Compound  Space group  Method  Emission energy E_em of Mn²⁺ [eV]
MgS  #194  a hybrid's calculation of manganese's light (HSE06 ΔSCF on r2SCAN+U's structure, scaled to measurement)  1.82
Mg3(BO3)2  Pnnm  a hybrid's calculation of manganese's light (HSE06 ΔSCF on r2SCAN+U's structure, scaled to measurement)  1.78
Ca2(Se2O5)(SeO3)  P-1  a hybrid's calculation of manganese's light (HSE06 ΔSCF on r2SCAN+U's structure, scaled to measurement)  2.027